Simulation summary

Task: estimate the r2SCAN+rVV10 with HSE06 band edges result for PbI2 on BiClTe (remark: this method failed a lab check: barrier for holes).
Answer: valence band offset (BiClTe relative to PbI2) 0.833 eV

Task: estimate the DFT-r2SCAN result for cubic CuFeCr4S8 (F-43m, cubic).
Answer: energy above the convex hull 0.0 meV atom⁻¹, cohesive energy (E_coh) 4.24 eV/atom and crystallographic density Dx 3.99 g/cm^3

Q: What does PET-OMAD-S+D3(BJ) (machine-learned potential) give for a free-standing 2D crystal of monoclinic ZrSe2Cl2 (C2/m, monoclinic) (2 layers)?
A: The energy of cleavage is 0.50 J/m^2.

Task: estimate the DFT-r2SCAN result for cubic Dy3ScS6 (Ia-3, cubic).
Answer: volume per atom 24.4 Å³ per atom

Task: estimate the r2SCAN+rVV10 result for TiO2(100) (P42/mnm) on RbCl(100).
Answer: work of separation 0.31 J/m^2, shortest nearest-neighbour distance across the interface 2.79 angstrom and interface dipole 0.86 eV

Q: What does N12 give for C10H8P3O6V (C2) (remark: doubtful)?
A: The harmonic average of the effective mass of holes over crystal directions is 5.276 m_e.

In experiments on NbCo2 (Fd-3m), the volume is 12.95 Å³/atom (diffraction).
Task: estimate the DFT-PBEsol result for C15 NbCo2 (Fd-3m).
Answer: volume per atom 12.2 Å³ per atom

Q: What does r2SCAN+rVV10 give for a (112) slab of tetragonal CuPN2 (I-42d, tetragonal) (remark: may be polar)?
A: The surface formation energy is 1.89 J/m^2.

Task: estimate the DFT-r2SCAN result for CuInTiSe3 (P21/m).
Answer: shear modulus G 18.5 GPa, Young's modulus of elasticity 47.4 GPa, Poisson ratio (ν) 0.29, crystallographic density Dx 5.69 g/cm^3, bulk modulus −V(∂P/∂V) 34.5 GPa and universal anisotropy index A^U 3.1

Q: What does DFT-r2SCAN give for hexagonal Ba2NiAs2 (P63/mmc, hexagonal)?
A: The calculated band-gap energy is 0.00 eV.

Q: What does r2SCAN+U+rVV10 give for tetragonal LiTlMnBr4 (I-4, tetragonal)?
A: The AFM ordering temperature (TN) is 1.6 K, the mean-field ordering temperature is 2.5 K, the asymptotic Curie temperature is -5.5 K, the width of the magnon spectrum is 0.40 meV, the maximum spin-wave velocity is 0.25 km s⁻¹ and the slowest magnon speed is 0.12 km s⁻¹.

In the lab, BeO (P63mc) shows a formation enthalpy of -147.3 kcal/mol (298 K).
Q: What does vdW-DF-cx give for wurtzite beryllium oxide?
A: The formation energy from the elements is -2.87 eV/atom.

Task: estimate the DFT-r2SCAN result for triclinic Ca4MgAl2Si3O14 (P1, triclinic).
Answer: highest longitudinal-optic (LO) polar mode frequency 1083 cm⁻¹

Q: What does r2SCAN + spin-orbit coupling give for trigonal arsenic triselenide (As2Se3) (P-3m1, trigonal) (remark: The undoped crystal's own electrons and holes change the coefficient by 10 μV/K or more up to 10¹⁸ per cm³ at 600 K and up to 10¹⁹ at 900 K, and the second set's often at heavier doping and lower temperature too. Those values, of which some even have their sign reversed, hang on the gap, and on giving electrons and holes the same relaxation time. r2SCAN usually makes a gap too narrow. HSE06 gives these bands a gap of 0.83 eV)?
A: The undoped Seebeck coefficient at 600 K is -187 μV K⁻¹ and the undoped Seebeck coefficient at 900 K is -110 μV K⁻¹.

Q: What does DFT-r2SCAN give for tetragonal Y5Co4Si10 (P4/mbm, tetragonal)?
A: The formation energy from the elements is -0.68 eV/atom.

Q: What does DFT (LDA) give for trigonal Al2AsSb (P3m1, trigonal) (-2.4% biaxial strain in the (10-10) plane)?
A: The elastic strain energy is 12.38 meV atom⁻¹ and the average in-plane stress (tensile positive) is -3.335 GPa.

Task: estimate the vdW-DF-cx result for rhombohedral Ti3Ag3Pt2 (R-3m, rhombohedral) (1 + 1 superlattice) (remark: doubtful: it includes the strain energy of another functional's geometry).
Answer: formation energy from the elements -0.21 eV/atom

Q: What does r2SCAN+rVV10 shifted to the HSE06 gap give for monoclinic Na3RuBr7 (Cm, monoclinic)?
A: The refractive index n at 37° from [100] (λ = 589 nm) is 2.13, the RI at 589 nm (along b) is 2.26 and the RI at 589 nm (42° from the c axis) is 2.32.

Q: What does HSE06 + spin-orbit coupling give for valence-band holes in monoclinic trirubidium hydrogen diselenate (Rb3HSe2O8) (C2/c, monoclinic) (remark: The holes are so heavy that they may hop rather than move in bands, which the calculation assumes)?
A: The 600 K Seebeck coefficient when doped to 1e+18 carriers per cubic centimeter is 796 μV K⁻¹, the 600 K Seebeck coefficient when doped to 1e+19 carriers per cubic centimeter is 597 μV K⁻¹, the 600 K Seebeck coefficient when doped to 1e+20 carriers per cubic centimeter is 399 μV K⁻¹ and the 600 K Seebeck coefficient when doped to 1e+21 carriers per cubic centimeter is 205 μV K⁻¹.

Task: estimate the r2SCAN+rVV10 result for Ag2SiSe3 (Cmc21).
Answer: energy of the nonpolar reference structure relative to the polar phase 137 meV atom⁻¹

Q: What does r2SCAN+rVV10 give for KLaTe2(0001) on Nb2O5(100)?
A: The work of separation is 0.28 J/m^2, the shortest nearest-neighbour distance across the interface is 2.70 angstrom and the interface dipole is -1.88 eV.

Q: What does a search for surface states (r2SCAN+rVV10) give for monoclinic Cd2P3Cl (C2/c, monoclinic)?
A: The calculated extension of empty surface states into the gap from the conduction band edge is 0.00 eV, the calculated extension of filled surface states into the gap from the valence band edge is 0.00 eV and the calculated part of the energy gap Eg taken up by surface states is 0.00 eV.

Q: What does MACE-MPA-0 (machine-learned potential) give for trigonal Ba3Ag2Cd2As4 (P-3m1, trigonal) (on the lattice of Ba3Au2Cd2As4)?
A: The lowest Γ-point phonon frequency excluding acoustic modes (imaginary reported as negative) is 34.23 cm⁻¹.

Q: What does r2SCAN+rVV10 give for monoclinic C4H2Ag2O4 (P21/c, monoclinic)?
A: The 44 component of the elastic stiffness tensor in Voigt notation is 13.5 GPa, the 55 component of the elastic stiffness tensor in Voigt notation is 15.6 GPa, the 66 component of the elastic stiffness tensor in Voigt notation is 16.3 GPa, the 15 component of the elastic stiffness tensor in Voigt notation is 6.7 GPa, the 25 component of the elastic stiffness tensor in Voigt notation is 0.8 GPa and the 35 component of the elastic stiffness tensor in Voigt notation is 5.2 GPa.

Q: What does DFT-HSE06 give for rhombohedral MgB9N (R-3m, rhombohedral)?
A: The calculated band-gap energy is 2.37 eV.

Task: estimate the HSE06 + spin-orbit coupling result for tetragonal niobium dioxide (NbO2) (I41/a, tetragonal).
Answer: undoped Seebeck coefficient at 900 K -605 μV K⁻¹

Task: estimate the DFT-r2SCAN result for Ac5O4(TeO3)2I3 (C2/m).
Answer: mean Bader atomic volume of actinium 22.7 Å^3, mean Bader atomic volume of tellurium 20.8 Å^3, mean Bader atomic volume of iodine 47.4 Å^3 and mean Bader atomic volume of oxygen 15.5 Å^3

Task: estimate the r2SCAN + spin-orbit coupling result for valence-band holes in monoclinic Bi2MgS4 (C2/m, monoclinic).
Answer: 300 K Seebeck coefficient when doped to 1e+18 carriers per cubic centimeter 584 μV K⁻¹, 300 K Seebeck coefficient when doped to 1e+19 carriers per cubic centimeter 387 μV K⁻¹, 300 K Seebeck coefficient when doped to 1e+20 carriers per cubic centimeter 198 μV K⁻¹ and 300 K Seebeck coefficient when doped to 1e+21 carriers per cubic centimeter 50 μV K⁻¹

Q: What does DFT-r2SCAN give for C1b MnPtSb?
A: The ε2 at 0.5 eV excluding the intraband (Drude) term is 17, the ε2 at 0.75 eV excluding the intraband (Drude) term is 25, the ε2 at 1 eV excluding the intraband (Drude) term is 9.6, the ε2 at 1.25 eV excluding the intraband (Drude) term is 4.6, the ε2 at 1.5 eV excluding the intraband (Drude) term is 3.0 and the ε2 at 2 eV excluding the intraband (Drude) term is 4.8.

Task: estimate the DFT-r2SCAN result for ScRuPdAl (Pmmm).
Answer: mean interband ε″ (800–2500 nm) 34

Task: estimate the DFT-HSE06 result for substitutional C on the Zr site in melt-quenched amorphous O66.67Zr33.33 (remark: this method failed its lab check; a learned potential made the glass; the carrier often lies away from the defect).
Answer: standard deviation of the (+1/0) trap level above EV among sites 0.26 eV, standard deviation of the (0/-1) trap level above EV among sites 0.26 eV and standard deviation of the (-1/-2) trap level above EV among sites 0.26 eV

Task: estimate the DFT-r2SCAN result for tetragonal Nb5Ru10ZnB4 (P4/m, tetragonal).
Answer: compression modulus 278 GPa